First-principles data

r²SCAN gives tetragonal Hf<sub>5</sub>Te<sub>4</sub> [#87] an isobaric heat capacity at 300 K of 225.0 J/(mol K), a heat capacity per unit mass at 300 K of 0.160 kJ/(kg K) and an electronic contribution to the heat capacity of 3.6 J/(mol K). r²SCAN predicts that L12 scandium trialuminide (ScAl3) has an isobaric heat capacity at 300 K of 90.8 J/(mol K), a heat capacity per unit mass at 300 K of 0.722 kJ/(kg K) and an electronic contribution to the heat capacity of 0.8 J/(mol K). r²SCAN predicts that tetragonal As<sub>2</sub>Ni<sub>4</sub>Y [#136] has an isobaric heat capacity at 300 K of 171.5 J/(mol K), a heat capacity per unit mass at 300 K of 0.362 kJ/(kg K) and an electronic contribution to the heat capacity of 3.5 J/(mol K). r²SCAN gives tetragonal C<sub>2</sub>NTi<sub>6</sub> [#136] an isobaric heat capacity at 300 K of 178.2 J/(mol K), a heat capacity per unit mass at 300 K of 0.548 kJ/(kg K) and an electronic contribution to the heat capacity of 3.6 J/(mol K). As measured, Fe3Si (Fm-3m) has a heat capacity of 98.4 J/(mol K) (298 K). r²SCAN gives D03 triiron silicide (Fe3Si) an isobaric heat capacity at 300 K of 94.8 J/(mol K), a heat capacity per unit mass at 300 K of 0.485 kJ/(kg K) and an electronic contribution to the heat capacity of 2.0 J/(mol K). Experiment gives NiP2 (Pa-3) a heat capacity of 66.96 J/(mol K) (cubic pyrite type, ceramic, 303.64 K, calorimetry with 4He cooling). r²SCAN predicts that cubic NiP2 [Pa-3] has an isobaric heat capacity at 300 K of 62.7 J/(mol K), a heat capacity per unit mass at 300 K of 0.521 kJ/(kg K) and an electronic contribution to the heat capacity of 0.3 J/(mol K). r²SCAN gives L10 iron platinum (FePt) an isobaric heat capacity at 300 K of 49.6 J/(mol K), a heat capacity per unit mass at 300 K of 0.198 kJ/(kg K) and an electronic contribution to the heat capacity of 0.8 J/(mol K). r²SCAN predicts that LaPt2B [P6222] has an isobaric heat capacity at 300 K of 91.2 J/(mol K), a heat capacity per unit mass at 300 K of 0.169 kJ/(kg K) and an electronic contribution to the heat capacity of 0.8 J/(mol K). r²SCAN predicts that L12 MnPt<sub>3</sub> has an isobaric heat capacity at 300 K of 100.0 J/(mol K), a heat capacity per unit mass at 300 K of 0.156 kJ/(kg K) and an electronic contribution to the heat capacity of 2.0 J/(mol K). Experiment gives CrB (Cmcm) a heat capacity of 35.84 J/(mol K) (298.16 K). r²SCAN predicts that tetragonal chromium monoboride (CrB) has an isobaric heat capacity at 300 K of 34.4 J/(mol K), a heat capacity per unit mass at 300 K of 0.548 kJ/(kg K) and an electronic contribution to the heat capacity of 0.8 J/(mol K). r²SCAN predicts that hexagonal Ru<sub>3</sub>W [#187] has an isobaric heat capacity at 300 K of 98.4 J/(mol K), a heat capacity per unit mass at 300 K of 0.202 kJ/(kg K) and an electronic contribution to the heat capacity of 2.4 J/(mol K). r²SCAN gives orthorhombic B<sub>4</sub>Ca<sub>2</sub>Rh<sub>5</sub> [#69] an isobaric heat capacity at 300 K of 234 J/(mol K), a heat capacity per unit mass at 300 K of 0.367 kJ/(kg K) and an electronic contribution to the heat capacity of 2 J/(mol K). r²SCAN predicts that L10 MnPd [#123] has an isobaric heat capacity at 300 K of 48.6 J/(mol K), a heat capacity per unit mass at 300 K of 0.301 kJ/(kg K) and an electronic contribution to the heat capacity of 0.2 J/(mol K). r²SCAN predicts that Ti4GeSi3 [P21/m] has an isobaric heat capacity at 300 K of 175.2 J/(mol K), a heat capacity per unit mass at 300 K of 0.504 kJ/(kg K) and an electronic contribution to the heat capacity of 1.6 J/(mol K). r²SCAN gives CoRu7 [P-6m2] an isobaric heat capacity at 300 K of 193.6 J/(mol K), a heat capacity per unit mass at 300 K of 0.252 kJ/(kg K) and an electronic contribution to the heat capacity of 5.6 J/(mol K). r²SCAN gives cubic Fe<sub>13</sub>Ge<sub>3</sub> [#221] an isobaric heat capacity at 300 K of 382 J/(mol K), a heat capacity per unit mass at 300 K of 0.405 kJ/(kg K) and an electronic contribution to the heat capacity of 8 J/(mol K). r²SCAN gives hexagonal Ru<sub>7</sub>W [#187] an isobaric heat capacity at 300 K of 192.0 J/(mol K), a heat capacity per unit mass at 300 K of 0.215 kJ/(kg K) and an electronic contribution to the heat capacity of 4.0 J/(mol K). r²SCAN predicts that L12 trinickel silicide (Ni3Si) has an isobaric heat capacity at 300 K of 92.8 J/(mol K), a heat capacity per unit mass at 300 K of 0.454 kJ/(kg K) and an electronic contribution to the heat capacity of 1.2 J/(mol K). r²SCAN gives PtIn2 [Fm-3m] an isobaric heat capacity at 300 K of 75.3 J/(mol K), a heat capacity per unit mass at 300 K of 0.177 kJ/(kg K) and an electronic contribution to the heat capacity of 0.9 J/(mol K). Measurements on NiAl (Pm-3m) find a heat capacity of 45.9 J/(mol K) (300 K). r²SCAN gives B2 nickel monoaluminide (NiAl) [#221] an isobaric heat capacity at 300 K of 45.8 J/(mol K), a heat capacity per unit mass at 300 K of 0.534 kJ/(kg K) and an electronic contribution to the heat capacity of 0.6 J/(mol K). r²SCAN predicts that vanadium aluminium carbide MAX phase (V2AlC) [#194] has an isobaric heat capacity at 300 K of 78.0 J/(mol K), a heat capacity per unit mass at 300 K of 0.554 kJ/(kg K) and an electronic contribution to the heat capacity of 1.6 J/(mol K). r²SCAN predicts that L12 Fe<sub>3</sub>Ga has an isobaric heat capacity at 300 K of 95.2 J/(mol K), a heat capacity per unit mass at 300 K of 0.400 kJ/(kg K) and an electronic contribution to the heat capacity of 1.2 J/(mol K). Measurements on Cr2Nb (Fd-3m) find a heat capacity of 17.45 cal/(mol K) (298 K). r²SCAN predicts that cubic Laves phase Cr<sub>2</sub>Nb has an isobaric heat capacity at 300 K of 70.8 J/(mol K), a heat capacity per unit mass at 300 K of 0.359 kJ/(kg K) and an electronic contribution to the heat capacity of 2.1 J/(mol K). r²SCAN predicts that orthorhombic CoSiZr [#62] has an isobaric heat capacity at 300 K of 68.4 J/(mol K), a heat capacity per unit mass at 300 K of 0.384 kJ/(kg K) and an electronic contribution to the heat capacity of 1.2 J/(mol K). r²SCAN predicts that cubic B<sub>6</sub>Ga<sub>3</sub>Ni<sub>20</sub> [#225] has an isobaric heat capacity at 300 K of 638 J/(mol K), a heat capacity per unit mass at 300 K of 0.440 kJ/(kg K) and an electronic contribution to the heat capacity of 9 J/(mol K). r²SCAN predicts that cubic TiW<sub>7</sub> [#229] has an isobaric heat capacity at 300 K of 191.2 J/(mol K), a heat capacity per unit mass at 300 K of 0.143 kJ/(kg K) and an electronic contribution to the heat capacity of 2.4 J/(mol K). r²SCAN predicts that hexagonal titanium digermanide (TiGe<sub>2</sub>) [#180] has an isobaric heat capacity at 300 K of 72.3 J/(mol K), a heat capacity per unit mass at 300 K of 0.374 kJ/(kg K) and an electronic contribution to the heat capacity of 0.9 J/(mol K). r²SCAN predicts that tetragonal Ag<sub>2</sub>CuS<sub>4</sub>Sb [#121] has an isobaric heat capacity at 300 K of 188.0 J/(mol K) and a heat capacity per unit mass at 300 K of 0.355 kJ/(kg K). Experimentally, P (Cmce) has a heat capacity of 21.2 J/(mol K) (black, 298 K). r²SCAN+rVV10 predicts that black elemental phosphorus (P) [#64] has an isobaric heat capacity at 300 K of 20.8 J/(mol K) and a heat capacity per unit mass at 300 K of 0.671 kJ/(kg K). r²SCAN predicts that Ta3W [Immm] has an isobaric heat capacity at 300 K of 99.6 J/(mol K), a heat capacity per unit mass at 300 K of 0.137 kJ/(kg K) and an electronic contribution to the heat capacity of 2.4 J/(mol K). r²SCAN predicts that hexagonal Ge<sub>6</sub>HfMn<sub>6</sub> [#191] has an isobaric heat capacity at 300 K of 308 J/(mol K), a heat capacity per unit mass at 300 K of 0.326 kJ/(kg K) and an electronic contribution to the heat capacity of 3 J/(mol K). r²SCAN gives hexagonal AsNb<sub>3</sub>Te<sub>3</sub> [#176] an isobaric heat capacity at 300 K of 170.1 J/(mol K), a heat capacity per unit mass at 300 K of 0.231 kJ/(kg K) and an electronic contribution to the heat capacity of 2.1 J/(mol K).